Computed values

## ZrN [P6_3/mmc]
DFT (r2SCAN) results
atomic volume: 12 Å³ per atom
experiment: ZrN (Fm-3m): volume = 11.99 Å³/atom (diffraction)

## Zr2Cu4Si3Ge [Amm2]
DFT (PBEsol) results
remark: doubtful: it relaxed to a cell whose proportions differ from the given one's by over 8%
atomic volume: 14 Å³ per atom

## MoPd3Se8 [R-3]
DFT (PBEsol) results
atomic volume: 19 Å³ per atom

## Cu3Bi3Te5Se [Cm]
PET-OMAD-S (machine-learned potential) results
remark: doubtful: the cells may differ in a second way, such as a distortion that only some of them made, so their differences needn't come from the stated change
atomic volume: 27 Å³ per atom

## Sr2CuAgAl4Si2 [C2]
DFT (PBEsol) results
remark: doubtful: it relaxed to a cell whose proportions differ from the given one's by over 8%
atomic volume: 20 Å³ per atom

## delafossite LaCuO2 [R-3m], -1.6% biaxial strain in the (10-10) plane
PET-OMat-S (machine-learned potential) results
atomic volume: 18 Å³ per atom
experiment: unstrained LaCuO2 (R-3m): volume = 18.10 Å³/atom (diffraction)

## CsLiB2Br8 [R-3]
r²SCAN+rVV10 results
atomic volume: 27 Å³ per atom

## Ba6PuO8 [Fm-3m]
r²SCAN+U results
atomic volume: 22 Å³ per atom

## PdIn [Pm-3m], -1.5% biaxial strain in the (111) plane
LAK results
atomic volume: 18 Å³ per atom

## Li2WO3(TeO3) [P2_1/c]
r²SCAN+rVV10 results
atomic volume: 12 Å³ per atom
experiment: volume = 12.21 Å³/atom (293 K, diffraction)

## cubic Fe3O4, at 5 GPa
DFT (r2SCAN) results
atomic volume: 11 Å³ per atom
experiment: Fe3O4 (Fd-3m) at ambient pressure: volume = 10.56 Å³/atom (diffraction)

## Mg2ScIn [P4/mmm]
rVV10 results
atomic volume: 22 Å³ per atom

## Co4Ni3 [Cm]
PET-OMat-S (machine-learned potential) results
atomic volume: 11 Å³ per atom

## FePd4Ni4 [I4/mmm], +1.5% biaxial strain in the (110) plane
DFT (PBEsol) results
atomic volume: 13 Å³ per atom

## Zn2Cd2S2TeSe [P4/mmm]
PET-MAD-S 1.6 (machine-learned potential) results
atomic volume: 21 Å³ per atom

## Sr2Ag3Zn4Al [P-4m2]
DFT (r2SCAN) results
atomic volume: 21 Å³ per atom